First-principles data

crystal, space group, case, theory, average volume per atom [Å^3/atom], measured
C₅H₄O₂N₂, P2₁, -, r²SCAN+rVV10, 9.3, "volume = 10.17 Å³/atom (294 K, diffraction)"
B₈Cr₃Mn₃, Pmm2, -, DFT-r2SCAN, 8.1, -
AsCl₂Gd₃S₅, Cc, -, DFT-r2SCAN, 22.8, -
MnTiW, Cmcm, -, DFT-r2SCAN, 14.0, -
ordered SnPbS₁.₅Se₀.₅, Cm, -, PET-OMat-S (machine-learned potential), 26.9, -
GeIrTa, F-43m, -, rSCAN, 17.8, -
BaGa₅Si₃, P1, -, DFT-r2SCAN, 21.5, -
Sc4RuCu2Zn, R-3m, -, MACE-MPA-0 (machine-learned potential), 17.4, -
CuNaSe₂, Pnnm, -, DFT-r2SCAN, 22.6, -
TiNb3C4, Pm-3m, -, DFT-r2SCAN, 11.0, -
In₅N₄P, R3m, -, DFT-r2SCAN, 17.4, -
CsF₃Kr, Cmmm, -, DFT-r2SCAN, 22.3, -
ordered Mg₀.₅Cd₀.₂₅Zn₀.₂₅O, I-42m, -, DFT-PBEsol, 12.8, -
Ga5AsSb4, I-4, -, MACE-MPA-0 (machine-learned potential), 28.5, -
Rh2CrGe, Fm-3m, -, DFT-r2SCAN, 13.7, -
PbMgSi2O6, C2/c, -, DFT-r2SCAN, 11.8, -
FeMnNi₄Pd₂, P4/mmm, biaxially strained by +1% in the (001) plane, PET-OMat-S (machine-learned potential), 12.5, -
LiPr(SO4)2, P21/c, -, DFT-r2SCAN, 13.1, volume = 12.90 Å³/atom (diffraction)
AgGaSc₃, Cmcm, -, DFT-r2SCAN, 20.6, -
Nb4Al3, P6/mmm, -, DFT (LDA), 16.1, -
ordered Mg₀.₅Zn₁.₅IrSi, P3m1, -, DFT-r2SCAN, 15.1, -
HoMgPS, P3m1, NM calculation, r²SCAN+rVV10, 22.9, -
CGeSi₂, Cm, biaxially strained by -1.5% in the (001) plane, PET-OMat-S (machine-learned potential), 15.1, -
CN₂Nb₄, I-4m2, -, DFT-PBEsol, 11.9, -